Calculated properties

a learned potential, on a structure that the potential relaxed and DFT didn't gives TlMgHgNbO6 in R3 a MLIP-relaxed volume (no DFT relaxation) of 11.98 Å³/atom, a MLIP formation energy (MLIP-relaxed structure, no DFT relaxation) of -1.896 eV/atom and a ML-potential decomposition energy (negative if stable, structure relaxed by the potential and not by DFT) of 64 meV atom⁻¹.

When Al2O3 (R-3c) is measured, the volume is 8.50 Å³/atom (diffraction). When Al2O3 (phase not stated) is measured, the formation enthalpy is -1676 kJ/mol, or -3.474 eV/atom (298.15 K). a learned potential, on a structure that the potential relaxed and DFT didn't predicts that Al2O3 (aluminum(III) oxide) in P6322 has a MLIP-relaxed volume (no DFT relaxation) of 8.55 Å³/atom, a MLIP formation energy (MLIP-relaxed structure, no DFT relaxation) of -3.241 eV/atom and a ML-potential decomposition energy (negative if stable, structure relaxed by the potential and not by DFT) of 253 meV atom⁻¹.